[LDA] trigonal technetium chloride TcCl6 in P-31m: density of states N(E) averaged over approximately EF ± 0.2 eV = 0.738 states/eV per atom, spin polarisation of the electronic states near the Fermi level = 28.75 %
[PBEsol] hexagonal VRh7 intermetallic in P-6m2, on the lattice of VCo7: density of states N(E) averaged over approximately EF ± 0.2 eV = 0.788 states/eV per atom, polycrystalline shear modulus in the Voigt-Reuss-Hill approximation = 297.9 GPa, VRH-averaged elastic modulus E = 799.2 GPa, c11 = 1297 GPa, c12 = 636.0 GPa, c13 = 571.0 GPa
[HSE06] tetragonal IrRhCu2 intermetallic in P4mm: density of states N(E) averaged over approximately EF ± 0.2 eV = 0.501 states/eV per atom, Fermi velocity averaged over the Fermi surface = 4.451 10⁵ m/s
[PBEsol] triclinic ordered In0.5Al0.5 in P-1, on the lattice of InSn: density of states N(E) averaged over approximately EF ± 0.2 eV = 0.479 states/eV per atom, Fermi velocity averaged over the Fermi surface = 12.97 10⁵ m/s, Drude ħω_p (rms average over x, y and z) = 10.01 eV, mean ρ0 × λ over crystal directions = 7.321 10⁻¹⁶ Ω m²
[HSE06] hexagonal tin sulfide SnS in P6_3/mmc: density of states N(E) averaged over approximately EF ± 0.2 eV = 0.102 states/eV per atom
[LDA] PtNi2Si4 in R-3m, (11-20) surface, 3.7 Å film (remark: doubtful): density of states N(E) averaged over approximately EF ± 0.2 eV = 0.662 states/eV per atom
[HSE06] CuAl2-type Zr2Ni: density of states N(E) averaged over approximately EF ± 0.2 eV = 0.632 states/eV per atom
[PBEsol] Fe3Si in Fm-3m: density of states N(E) averaged over approximately EF ± 0.2 eV = 0.918 states/eV per atom, Fermi velocity averaged over the Fermi surface = 2.045 10⁵ m/s, spin polarisation of the electronic states near the Fermi level = 14.85 %, polycrystalline shear modulus in the Voigt-Reuss-Hill approximation = 111.7 GPa, VRH-averaged elastic modulus E = 288.1 GPa, c11 = 312.3 GPa [expt.: shear modulus = 88 GPa (experimental value quoted from Rausch and Kayser), Young's modulus = 203.07 GPa, C11 = 232 GPa (single crystal, 293 K, ultrasonic)]